Computed values

Crystal, Space group, System, Theory, Result, expt.
zinc-blende boron nitride, -, +3% equibiaxial strain in (110), GGA-PBEsol, atomic volume 6.2 Å^3/atom, unstrained BN (F-43m): volume 5.91 Å³/atom (diffraction)
B2 AuHo, -, -, GGA-PBE, theoretical density 13.07 g/cc; formation energy ΔEcp relative to the most competing phases 24 meV per atom; density of states at the Fermi level 0.50 per eV per atom, -
orthorhombic Al₂Sr, Imma, -, PBEsol with the coupling to phonons, Sommerfeld coefficient 2.00 mJ/(mol K²), -
Ta2Si2CN4, P-3m1, "wavelength: 633, thickness: 10", "r2SCAN, for the best-conducting or the mean polarisation", lowest plasmon energy for the electric field along the most conductive direction or averaged over directions 2.00 eV, -
tetragonal SnSrP, P4/nmm, -, r2SCAN+rVV10, "fraction of incident solar radiation absorbed by a flat surface 55 %; −ε1/ε2 at 633 nm 0.00; R at 633 nm 40 %; luminous transmittance in daylight (10 nm film) 42 %; polarization contrast in reflectance at 633 nm 2 points; plasma frequency anisotropy ωp,mid/ωp,max along the principal axes 1", -
orthorhombic Cd(OH)₂ (cadmium(II) hydroxide), Pmn2₁, -, r2SCAN+D3, magnetic moment per atom 0.00 μB per atom, -
orthorhombic Pt₂Pd₃RhSi₃, Amm2, -, GGA-PBE, atomic volume 14.6 Å^3/atom, -
orthorhombic PbTlF₃, Pnma, -, r2SCAN+rVV10, ΔEf -2.26 eV atom⁻¹, -
monoclinic In₆Se₅S, Cm, "nanosheet, 1 ML", PET-OMat-S+D3(BJ) (machine-learned potential), cleavage energy Ecl 0.31 J m-2, -
tetragonal Co₂Ti₂Ba₂As₄O, I4/mmm, -1.2% equibiaxial strain in (001), GGA-PBE, calculated bandgap 0.00 eV, -
rhombohedral RbBiF₆ (rubidium hexafluorobismuthate), R-3, -, GGA-PBE, theoretical density 4.42 g/cc; formation energy ΔEcp relative to the most competing phases -203 meV per atom; E_coh per atom 3.50 eV atom⁻¹, -
rhombohedral SnLaLiP₂, R3m, -, r²SCAN, theoretical density 4.57 g/cc; formation energy ΔEcp relative to the most competing phases 27 meV per atom; E_coh per atom 4.06 eV atom⁻¹, -
cubic GaPtGe, F-43m, pH: 7, "a Pourbaix diagram (r2SCAN, with tabulated energies of ions and oxides)", "energy above the Pourbaix hull at pH = 7 and E = 1.23 V 3.37 eV atom⁻¹; mole fraction of constituent elements other than O and H leached or evolved as gas at 1.23 V, pH 7 33 %; volume of O-bearing solid corrosion products normalized to the volume of material consumed (pH 7, 1.23 V) 1.1", -
"arsenic-doped ZnTe with a dopant concentration of 10^18.2 cm⁻³, grown at 720 °C and anion share 0.2", -, -, VASP (PBEsol with hybrid band edges), log10 of the hole concentration in cm⁻³ 18.02; acceptor energy level 0.0495 eV; dopant supersaturation -0.304 eV, -
α-zirconium, P6₃/mmc, -, optB86b-vdW, atomic volume 22.8 Å^3/atom, volume 23.28 Å³/atom (diffraction)
tetragonal ZnAg₅Pr, I-4m2, -, r²SCAN, theoretical density 9.17 g/cc; formation energy ΔEcp relative to the most competing phases 8 meV per atom; density of states at the Fermi level 0.34 per eV per atom, -
NaVReO6, F-43m, -, GGA-PBE, magnetic moment per atom 0.00 μB per atom, -
ThMnSiO, P4/nmm, -, r²SCAN, maximum magnetic moment on an individual atom 3.55 μB; magnetization 0.00 T; Fermi-level spin polarization magnitude 0.0 %; FM stabilisation energy against the most favourable competing order -247 meV per magnetic atom, -
pyrochlore lutetium pyrogermanate, -, -, r²SCAN, CBM effective mass 0.34 m_e, -
VO2, Pbcn, "double counting: following, kelvin: 600", "PBEsol+DMFT at 600 K, paramagnetic", "calculated paramagnetic-phase band gap from dynamical mean-field theory 0.0 eV; correlation-induced mass enhancement calculated with DMFT 2.5; DMFT electronic specific heat coefficient per formula unit 21.9 mJ/(mol K²); maximum persistent local moment μ_loc (one Cartesian component, paramagnetic DMFT) 0.7 μB; largest DMFT instantaneous local moment m_inst along the spin quantisation axis 1.58 μB", "VO2 (monoclinic M1, P21/c): optical gap 0.6 eV (insulating phase)"
rhombohedral RbTaO₃ (rubidium tantalate), R3m, -, "r2SCAN, static, by perturbation theory", powder-averaged static SHG coefficient 9.51 pm/V; largest static nonlinear optical coefficient d for parallel polarisations 12.29 pm/V, -
kieserite-type MgSeO₄·H₂O, -, -, r²SCAN, magnetic moment per atom 0.00 μB per atom, -
cubic Sn₂PtLi, Fm-3m, -, r²SCAN, magnetic moment per atom 0.00 μB per atom, -
CsPt2Sn2, P-3m1, -, r²SCAN, magnetic moment per atom 0.00 μB per atom, -